Simulation summary

| compound | symmetry | system | expt. | theory | remark | result |
|---|---|---|---|---|---|---|
| AuGeAs₂ | C2/m | -0.75% (010) biaxial strain | - | DFT-HSE06 | - | lowest optical phonon at the zone centre (negative if imaginary) 11.16 cm⁻¹ |
| Ba₈SrIn₄N | I4/m | - | - | DFT-r2SCAN | - | bulk modulus 19 GPa |
| NaCl-type holmium monoantimonide | - | - | - | r²SCAN+rVV10 | - | states at Fermi level with spin-orbit coupling 0.11 per eV per atom |
| Ba4SbS2 | Cmcm | - | - | r²SCAN+rVV10 | - | electrons per atom (filled shells, S 3p) 5.5; band centre from the Fermi level (filled shells, S 3p) -3.60 eV |
| TiTa₃Ge₂C₂ | P3m1 | - | - | DFT-r2SCAN | - | absorption of a small sphere in water (400 to 700 nm) 14 μm²/μm³; absorption of a small sphere in water (700 to 1350 nm) 5.1 μm²/μm³ |
| B-tantalum(V) oxide | C2/c | Pt incorporated on the Ta sublattice | - | r²SCAN with HSE06 band edges | - | emission width at 300 K (electron capture at charge 0) 0.62 eV |
| MnPo | P4/nmm | - | - | r²SCAN+rVV10 | - | density 7.15 g/cm³; energy above competing phases -117 meV/atom; cohesive energy 3.29 eV/atom |
| molybdenum(V) oxide | Pmmn | - | - | DFT-HSE06 | - | theoretical least direct gap 1.78 eV |
| CaCuAu4Zn2 | R-3m | - | - | DFT-r2SCAN | - | colour CIELAB (L*) 89; colour CIELAB (a*) 1; colour CIELAB (b*) 8; colour CIELAB (C*) 8 |
| ScTiSbO6 | P-31c | Ti on Sc's site | - | r²SCAN with HSE06 band edges | - | zero phonon line (hole capture at charge 0) 3.48 eV; relaxation energy (hole capture at charge 0) 0.72 eV; mean phonon energy (hole capture at charge 0) 80 meV; lower bound on the Huang Rhys factor (hole capture at charge 0) 9.0; classical barrier to nonradiative capture (hole capture at charge 0) 2.67 eV; emission peak if radiative (hole capture at charge 0) 2.77 eV |
| Zr₂FeCoIr₂Al₂ | P4̄m2 | - | - | r²SCAN+SOC | - | magnetic anisotropy constant 0.45 MJ/m³; magnetic anisotropy energy 0.34 meV per magnetic atom |
| Ti₆NbCo₅ | Immm | - | - | DFT-r2SCAN | - | mean Bader basin volume (Ti) 10.3 Å³; mean Bader basin volume (Nb) 18.9 Å³; mean Bader basin volume (Co) 17.2 Å³ |
| Hf₂ZnN | P6₃/mmc | - | - | r²SCAN+rVV10, with independent particles | - | film's extinction coefficient k at 193 nm 1.61; film's refractive index n at 193 nm 2.18; thickness for an optical density of 3 at 193 nm 65 nm |
| antiperovskite Ca₃SnO | - | As incorporated on the Sn sublattice, 1/8 substitution | - | vdW-DF-cx | doubtful | net spin moment of the cell 0.239 μB; largest spin moment on one atom 0.015 μB |
| CNAS (Ca₃Al₃NbSi₂O₁₄) | - | - | - | DFT-r2SCAN | - | field gradient Vzz (Ca) -1.62 ×10²¹ V/m²; field gradient's asymmetry (Ca) 0.52; quadrupole coupling size (Ca) 1.59 MHz; highest NQR line (Ca) 0.332 MHz; field gradient Vzz (Al) -1.88 ×10²¹ V/m²; field gradient's asymmetry (Al) 0.03 |
| Cu₃Sn | I4/mmm | - | Cu3Sn (Cmcm): volume = 14.29 Å³/atom (293 K, diffraction) | TM | - | volume 13.7 Å³/atom |
| F-43m InAs(100) on Pa-3 PtAs2(100) | - | - | - | r²SCAN+rVV10 | - | shortest distance across 2.39 Å; interface dipole 0.20 eV |
| RaCuScS₃ | Cmcm | - | - | DFT-r2SCAN | - | mean Bader charge (Ra) 1.52 e; mean Bader charge (Cu) 0.44 e; mean Bader charge (Sc) 1.87 e; mean Bader charge (S) -1.28 e |
| calcium aluminum silicon nitride | P2₁ | temp. 300 K | - | DFT-r2SCAN | - | lattice thermal conductivity within one 100 nm grain (a) 8.0 W/(m K); lattice thermal conductivity within one 100 nm grain (b) 11 W/(m K); lattice thermal conductivity within one 100 nm grain (c) 8.8 W/(m K) |
| hcp nickel | P6₃/mmc | under +1.5% shear between [0001] and [11̄00] | - | PBEsol+DMFT | - | largest lasting moment of a d shell in the paramagnet 0.333 μB; largest instantaneous moment of a d shell 1.041 μB; mass enhancement of the quasiparticles 2.314 |
| Pt(001) on Li-terminated γ-LiAlO2-structured LiAlO₂(101) | - | - | - | r²SCAN+rVV10 with HSE06 band edges | - | electron barrier 3.26 eV |
| MoRh₆Ga | P4/mmm | - | - | DFT-r2SCAN | - | permittivity at 633 nm (ε1) -0.95; permittivity at 633 nm (ε2) 57 |
| vanadium aluminium carbide | R3̄m | - | - | DFT-HSE06 | - | density of states within about 0.2 eV of the Fermi level 0.632 states/eV per atom |
| Y₂Ag₂Al₃ | Cmcm | - | - | DFT-r2SCAN | - | formation energy -0.39 eV/atom |